Within DFT-r2SCAN, NiPdSi (P-62m) is found to have a density of states at the Fermi energy of 0.23 per eV per atom.
CsH(100)/hexagonal BN(0001) was studied in r2SCAN+rVV10, where its W_sep equals 0.235 J/m2, its shortest interfacial contact distance equals 3.50 Å and its interface dipole (ID) equals 0.122 eV.
Rb2NbTe2S (P-1) was studied in r2SCAN+rVV10, where its formation energy relative to the convex hull equals 50 meV/atom, its energy of cohesion equals 3.85 eV/atom, its density ρ equals 3.95 g cm⁻³ and its formation energy per atom including spin-orbit coupling equals -1.096 eV/atom.
Li3P (trilithium phosphide) (Pm-3n) was studied in revTPSS, where its V/N equals 13.5 Å3/atom. Experiment gives Li3P (P63/mmc) a volume of 14.63 Å³/atom (167 K, diffraction).
Hf2InC MAX phase (P63/mmc) was studied in PET-OMat-S (machine-learned potential), where its E_form equals -0.75 eV/atom.
A self-trapped hole in Ag2W2O7 (silver pyrotungstate) (P-1) was studied in DFT-r2SCAN, where its polaron self-trapping energy equals 0.21 eV, its level position above the VBM equals 0.57 eV, its strain energy of the distorted lattice equals 0.36 eV and its hopping activation energy Ea equals 0.03 eV.
Mn3Rh4Ga (I4/mmm) was studied in DFT-r2SCAN, where its net magnetic moment μ equals 0.00 Bohr magnetons per atom.
full-Heusler Ba2AuSb (at 300 K) was studied in r2SCAN+rVV10, where its frequency at which the normalised accumulated lattice thermal conductivity for 100 nm crystallites reaches 50% equals 59 cm⁻¹ and its frequency at which the normalised accumulated lattice thermal conductivity for 100 nm crystallites reaches 90% equals 105 cm⁻¹.
Within r2SCAN+rVV10, BaHgPuTe3 (P2_1/m) is found to have a closest Hg–Hg contact distance of 2.95 Å, a closest Pu–Te contact distance of 3.12 Å, a closest Hg–Te contact distance of 3.13 Å and a closest Ba–Te contact distance of 3.41 Å.
ScCr2Ge2 (I4/mmm) (-1.5% biaxial strain in the (001) plane, other dimensions held) was studied in DFT-r2SCAN, where its theoretical bandgap energy equals 0.00 eV.
Within DFT-HSE06, Li on B's site in h-BN (P63/mmc) is found to have an emission linewidth at 300 K for electron capture by the 0 charge state of 0.61 eV.
MgSc2Ru (P4/mmm) was studied in vdW-DF3-opt2, where its K0 equals 70 GPa.
Within DFT-r2SCAN, Na4Pu3MoN8 (Cm) is found to have a magnetic moment on the molybdenum atom of 0.14 Bohr magnetons.
La2OSeF2 (R-3m) was studied in r2SCAN + SOC, where its spin-splitting energy ΔE (VB) equals 0.00 meV, its α (VB spin splitting) equals 0.00 eV Å, its spin-orbit-induced spin splitting in the conduction band equals 0.00 meV and its conduction-band spin-splitting coefficient α equals 0.00 eV Å.
Within DFT-r2SCAN, cubic BaSnO3 (Pm-3m) is found to have a second-order elastic constant C11 of 293 GPa, a second-order elastic constant C12 of 91.5 GPa and a second-order elastic constant C44 of 104 GPa.
Within r2SCAN + SOC, PdSnS3 (C2/m) (remark: The undoped crystal's own electrons and holes change the coefficient by 10 μV/K or more up to 10¹⁸ per cm³ at 900 K, and the second set's often at heavier doping and lower temperature too. Those values hang on the gap, and on giving electrons and holes the same relaxation time. r2SCAN usually makes a gap too narrow. HSE06 gives these bands a gap of 1.97 eV) is found to have a S (undoped, τ ∝ 1/DOS, 600 K) of -714 μV K⁻¹ and a S (undoped, τ ∝ 1/DOS, 900 K) of -492 μV K⁻¹.
C16H11BrCl2O2 (P-1) was studied in r2SCAN + SOC, where its spin-splitting energy ΔE (VB) equals 0.00 meV, its α (VB spin splitting) equals 0.00 eV Å, its spin-orbit-induced spin splitting in the conduction band equals 0.00 meV and its conduction-band spin-splitting coefficient α equals 0.00 eV Å.
AgScSnS3 (Cmcm) was studied in DFT-r2SCAN, where its G-modulus equals 23.5 GPa, its modulus of elasticity equals 60.2 GPa, its Poisson's ratio ν equals 0.28, its density ρ equals 4.52 g cm⁻³, its bulk modulus of elasticity equals 38.0 GPa and its universal anisotropy index A^U equals 1.7.
LuBr2Cl (C2/m) was studied in r2SCAN + SOC, where its r2SCAN gap with SOC equals 4.41 eV.
The point defect Te_Ga in GaTeCl (Pnnm) was studied in r2SCAN+rVV10 with HSE06 band edges, where its unpaired electron count at charge +3 equals 0.00, its unpaired electron count at charge +1 equals 0.00, its unpaired electron count at charge 0 equals 1, its unpaired electron count at charge -1 equals 0.00, its unpaired electron count at charge -2 equals 1 and its unpaired electron count at charge -3 equals 0.00.
Within DFT-r2SCAN, Li4Ca2ThAs4 (Immm) is found to have an E_form of -1.20 eV/atom.
Within r2SCAN with HSE06 band edges, V on Li's site in Cs3LiTi7O16 (P1) (in the growth that favours it most) (remark: further charges may be stable) is found to have a formation energy in the +4 charge state with the Fermi level at the valence band maximum of -12.65 eV, a formation energy in the +3 charge state with the Fermi level at the valence band maximum of -10.53 eV, a formation energy in the +2 charge state with the Fermi level at the valence band maximum of -7.95 eV and a formation energy in the +1 charge state with the Fermi level at the valence band maximum of -4.27 eV.
BiUSe4 (C2/m) was studied in r2SCAN+rVV10, where its theoretical smallest direct gap equals 1.11 eV and its theoretical band gap including spin-orbit coupling equals 0.87 eV.
Within DFT-r2SCAN, AgMgF6 (P-1) is found to have a net magnetic moment μ of 0.00 Bohr magnetons per atom.